{"formula": "Cs₂InBiI₆ (cesium indium bismuth iodide)", "sg": "R-3", "xc": "r²SCAN", "volume [Å³/atom]": 49}
{"formula": "C₁₈H₇F₅", "sg": "C2/c", "xc": "r2SCAN+rVV10", "volume [Å³/atom]": 11}
{"formula": "Y4ZrSi", "sg": "Pbcm", "xc": "r²SCAN", "volume [Å³/atom]": 28}
{"formula": "Rb₂VBr₅ (rubidium vanadium bromide)", "sg": "I4mm", "xc": "r²SCAN", "volume [Å³/atom]": 37}
{"formula": "CsRbTiTe₃ (cesium rubidium titanium telluride)", "sg": "C2/m", "xc": "r2SCAN+rVV10", "volume [Å³/atom]": 43}
{"formula": "Pb₃ZrO₅ (lead zirconium oxide)", "sg": "Pca2₁", "xc": "r2SCAN+rVV10", "volume [Å³/atom]": 17}
{"formula": "KTi2Br6", "sg": "C2/m", "xc": "r2SCAN+U+rVV10", "volume [Å³/atom]": 32}
{"formula": "Ba-Au-Al compound BaAu₆Al₄", "sg": "P1", "xc": "r²SCAN", "volume [Å³/atom]": 20}
{"formula": "Mn6FeIr3Ga2", "sg": "I-4m2", "xc": "r²SCAN", "volume [Å³/atom]": 14}
{"formula": "LaYMn₄Si₄ (lanthanum yttrium manganese silicide)", "sg": "Cmmm", "xc": "HISS", "remark": "doubtful", "volume [Å³/atom]": 19}
{"formula": "NaSrBiSe₃ (sodium strontium bismuth selenide)", "sg": "P2₁/m", "xc": "r2SCAN+rVV10", "volume [Å³/atom]": 28}
{"formula": "BaPt₅Si₃ (barium platinum silicide)", "sg": "Cmcm", "xc": "r²SCAN", "volume [Å³/atom]": 18}
{"formula": "La-Ni-Ga compound La₂Ni₃Ga₆", "sg": "P-62m", "xc": "r²SCAN", "volume [Å³/atom]": 18}
{"formula": "PdSSe", "sg": "Pbca", "case": "chemically disordered alloy", "xc": "r2SCAN+rVV10", "volume [Å³/atom]": 21}
{"formula": "Cu₂IrO₅ (copper iridium oxide)", "sg": "Pnna", "xc": "r²SCAN", "volume [Å³/atom]": 10}
{"formula": "Rb₂Ge₂PAs", "sg": "P3m1", "xc": "r²SCAN", "volume [Å³/atom]": 28}
{"formula": "CsBiMgBr₆ (cesium bismuth magnesium bromide)", "sg": "P312", "xc": "r2SCAN+rVV10", "volume [Å³/atom]": 39}
{"formula": "Zr3Pd2ZnAl3", "sg": "P-62m", "xc": "r²SCAN", "volume [Å³/atom]": 18}
{"formula": "Ba-Pt-In-Sn compound BaPtInSn₂", "sg": "Imm2", "case": "-0.8% (001) biaxial strain", "xc": "PET-OMAD-S (machine-learned potential)", "volume [Å³/atom]": 26}
{"formula": "La-Co-Ni-Ga compound LaCoNi₂Ga₄", "sg": "R-3m", "xc": "r²SCAN", "volume [Å³/atom]": 16}
{"formula": "Cu₂AuF₆ (copper gold fluoride)", "sg": "C2/c", "xc": "r²SCAN", "volume [Å³/atom]": 14}
{"formula": "Sc₂SbSe", "sg": "R-3m", "xc": "LDA", "volume [Å³/atom]": 21}
{"formula": "Zr-Co-Zn compound ZrCoZn₂", "sg": "Cmcm", "xc": "r²SCAN", "volume [Å³/atom]": 15}
{"formula": "alpha-WB", "sg": "I41/amd", "xc": "GGA-PBEsol", "volume [Å³/atom]": 10, "measured": "volume = 10.27 Å³/atom (diffraction)"}